Computed values

SevenNet-0 (machine-learned potential) run on half-Heusler GePdTi finished: lowest Γ-point phonon frequency excluding acoustic modes (imaginary reported as negative) = 162.8 cm^-1
r2SCAN+D3(BJ) run on Hf3S2Se2Te2 (P3m1, #156), -0.75% (0001) biaxial strain finished: lowest Γ-point phonon frequency excluding acoustic modes (imaginary reported as negative) = 16.56 cm^-1
r2SCAN meta-GGA run on CoNbSi2Ti (I-4m2, #119), P = 7.5 GPa finished: lowest Γ-point phonon frequency excluding acoustic modes (imaginary reported as negative) = 101.3 cm^-1
GGA-PBEsol run on NaGaGeO4 (I-4) finished: lowest Γ-point phonon frequency excluding acoustic modes (imaginary reported as negative) = 126.7 cm^-1
GGA-PBEsol run on Mg5NbO6 (C2/m, #12) (remark: doubtful: a missing or small moment may come from starting with too little spin, or none) finished: lowest Γ-point phonon frequency excluding acoustic modes (imaginary reported as negative) = 225.0 cm^-1
r2SCAN meta-GGA run on Ag5Cr (Cmmm, #65) finished: lowest Γ-point phonon frequency excluding acoustic modes (imaginary reported as negative) = 93.36 cm^-1
r2SCAN meta-GGA run on TiPtAl (P63/mmc), -1.2% uniaxial strain along [11-20] finished: lowest Γ-point phonon frequency excluding acoustic modes (imaginary reported as negative) = 88.38 cm^-1
SevenNet-0 (machine-learned potential) run on B2NiTi2 (Cmmm, #65) finished: lowest Γ-point phonon frequency excluding acoustic modes (imaginary reported as negative) = 167.9 cm^-1
GGA-PBEsol run on Al5Ru (P2/m, #10) finished: lowest Γ-point phonon frequency excluding acoustic modes (imaginary reported as negative) = 130.7 cm^-1
r2SCAN meta-GGA run on As3GaIn6Sb4 (Cm, #8), P = 2 GPa finished: lowest Γ-point phonon frequency excluding acoustic modes (imaginary reported as negative) = 33.07 cm^-1
GGA-PBEsol run on P2SnZn (P-4m2, #115), +1.6% (001) biaxial strain finished: lowest Γ-point phonon frequency excluding acoustic modes (imaginary reported as negative) = 79.88 cm^-1, κl,avg (300 K) = 44.12 W/m-K, κ_lat ⊥ c at room temperature = 46.30 W/m-K, c-axis phonon thermal conductivity κph at room temperature = 39.75 W/m-K, average κL at room temperature (isotopically pure) = 52.27 W/m-K; vs observed: unstrained P2SnZn (I-42d): thermal conductivity = 4.2 W/(m K) (polycrystal, 300 K, flash thermal diffusivity)
SevenNet-l3i5 (machine-learned potential) run on MgMn2NAs (Cmcm) finished: lowest Γ-point phonon frequency excluding acoustic modes (imaginary reported as negative) = 92.74 cm^-1
GGA-PBEsol run on AsGaInN (Pmn2_1, #31), -3% (001) biaxial strain finished: lowest Γ-point phonon frequency excluding acoustic modes (imaginary reported as negative) = 62.73 cm^-1
r2SCAN meta-GGA run on AlN3Sc2 (P2/m, #10) finished: lowest Γ-point phonon frequency excluding acoustic modes (imaginary reported as negative) = 68.00 cm^-1
PET-OMAD-S+D3(BJ) (machine-learned potential) run on Ga2In2STe3 (P3m1, #156), +3% (0001) biaxial strain finished: lowest Γ-point phonon frequency excluding acoustic modes (imaginary reported as negative) = 12.49 cm^-1
r2SCAN meta-GGA run on Sr4CdPbP2As2 (Pm) finished: lowest Γ-point phonon frequency excluding acoustic modes (imaginary reported as negative) = 36.62 cm^-1
GGA-PBEsol run on GaHfMgZn (Pmmm, #47), +0.75% (010) biaxial strain finished: lowest Γ-point phonon frequency excluding acoustic modes (imaginary reported as negative) = 118.6 cm^-1
r2SCAN meta-GGA run on O3Te (R-3c, #167), -0.8% (10-10) biaxial strain finished: lowest Γ-point phonon frequency excluding acoustic modes (imaginary reported as negative) = 225.5 cm^-1, average ε∞ = 4.501, long-wavelength index of refraction (isotropic average) = 2.122
PET-OMat-S (machine-learned potential) run on lonsdaleite Si finished: lowest Γ-point phonon frequency excluding acoustic modes (imaginary reported as negative) = 115.7 cm^-1, κl,avg (300 K) = 109.1 W/m-K, κ_lat ⊥ c at room temperature = 112.6 W/m-K, c-axis phonon thermal conductivity κph at room temperature = 102.2 W/m-K, average κL at room temperature (isotopically pure) = 115.1 W/m-K; vs observed: Si (Fd-3m): thermal conductivity = 150 W/(m K) (bulk); Si (diamond cubic, Fd-3m): thermal conductivity = 150 W/(m K) (300 K)
GGA-PBEsol run on Br2Cl4MoRb2 (I4/mmm, #139) finished: lowest Γ-point phonon frequency excluding acoustic modes (imaginary reported as negative) = 25.58 cm^-1
r2SCAN meta-GGA run on AlCu (P4/mmm, #123) finished: lowest Γ-point phonon frequency excluding acoustic modes (imaginary reported as negative) = 252.1 cm^-1
r2SCAN meta-GGA run on kesterite Cu2GeTe4Zn, uniaxial [100] strain of -2% finished: lowest Γ-point phonon frequency excluding acoustic modes (imaginary reported as negative) = 56.01 cm^-1
HSE12s run on O3-LiMoO2, P = 6 GPa finished: lowest Γ-point phonon frequency excluding acoustic modes (imaginary reported as negative) = 291.1 cm^-1
HSE06 hybrid DFT run on Cd4HgSSe4 (R3m, #160), +1.6% biaxial strain in (0001), no Poisson relaxation finished: lowest Γ-point phonon frequency excluding acoustic modes (imaginary reported as negative) = 23.14 cm^-1